First-principles data

At the r²SCAN level, Hf4NiPt3 (Pm) shows an energy above hull of 29 meV/atom, a cohesive energy of 6.90 eV/atom, a states at Fermi level of 0.64 per eV per atom, an unenhanced Sommerfeld coefficient of 12.08 mJ/(mol K²), a density of 15.61 g/cm³ and a formation energy with spin-orbit coupling of -1.017 eV/atom.

At the PBEsol+DMFT level, tetragonal NiSe (P42/mmc) shows an electronic heat capacity coefficient γ of 5.204 mJ/(mol K²).

According to r²SCAN, tetragonal Al5Fe2Hf (I4/mmm) has an energy above hull of 70 meV/atom, a cohesive energy of 4.52 eV/atom, a states at Fermi level of 0.48 per eV per atom, an unenhanced Sommerfeld coefficient of 9.12 mJ/(mol K²), a density of 5.99 g/cm³ and a formation energy with spin-orbit coupling of -0.313 eV/atom.

According to r2SCAN+rVV10, rhombohedral Pt2Ba3 (R-3m) has an energy above hull of 47 meV/atom, a cohesive energy of 4.48 eV/atom, a states at Fermi level of 0.35 per eV per atom, an unenhanced Sommerfeld coefficient of 4.15 mJ/(mol K²), a density of 6.70 g/cm³ and a formation energy with spin-orbit coupling of -0.627 eV/atom.

According to r²SCAN, tetragonal Mg4Ca5Ba (P4/mmm) has an energy above hull of 28 meV/atom, a cohesive energy of 1.98 eV/atom, a states at Fermi level of 0.87 per eV per atom, an unenhanced Sommerfeld coefficient of 20.4 mJ/(mol K²) and a density of 2.02 g/cm³.

At the r²SCAN level, tetragonal Fe5MoSc2B2 (P4/mbm) shows an energy above hull of 206 meV/atom, a cohesive energy of 5.07 eV/atom, a states at Fermi level of 0.75 per eV per atom, an unenhanced Sommerfeld coefficient of 17.6 mJ/(mol K²) and a density of 6.58 g/cm³.

According to r²SCAN, tetragonal Fe2Ag2Sr3O5Se2 (I4/mmm) has a vibrational entropy (50 K) of 55 J/(mol K), a vibrational entropy (100 K) of 153 J/(mol K), a vibrational entropy (200 K) of 316 J/(mol K), a vibrational entropy (298 K) of 434 J/(mol K), a vibrational entropy (600 K) of 662 J/(mol K) and a vibrational entropy (1000 K) of 837 J/(mol K).

According to PBEsol+DMFT, A15 Mo3Pt (Pm-3n) has an electronic heat capacity coefficient γ of 11.804 mJ/(mol K²).

According to PBEsol+DMFT, a two-dimensional (2D) nanosheet of tetragonal RuS (P4/nmm) (1 layer thick) has an electronic heat capacity coefficient γ of 1.414 mJ/(mol K²).

According to r2SCAN+rVV10, orthorhombic BiTl2SbS4 (Imma) has an energy above hull of 45 meV/atom, a cohesive energy of 3.21 eV/atom, a states at Fermi level of 0.008 per eV per atom, an unenhanced Sommerfeld coefficient of 0.152 mJ/(mol K²), a density of 6.97 g/cm³ and a formation energy with spin-orbit coupling of -0.341 eV/atom.

According to r²SCAN, rhombohedral SnCrSe2 (R-3m) has an energy above hull of 81 meV/atom, a cohesive energy of 3.50 eV/atom, a states at Fermi level of 0.32 per eV per atom, an unenhanced Sommerfeld coefficient of 3.00 mJ/(mol K²), a density of 5.73 g/cm³ and a formation energy with spin-orbit coupling of -0.552 eV/atom.

At the PET-OMAD-S (machine-learned potential) level, tetragonal PdS (P42/mmc) shows a mean linear thermal expansion coefficient at 300 K of 9.158 10⁻⁶/K, a mean Grüneisen parameter at 300 K of 1.266, a heat capacity at constant pressure at 300 K of 44.40 J/(mol K) and an entropy at 298.15 K of 57.00 J/(mol K). When PdS (P42/m) is measured, the heat capacity is 43.64 J/(mol K) (298.15 K, adiabatic) and the standard entropy is 46 J/(mol K) (298 K).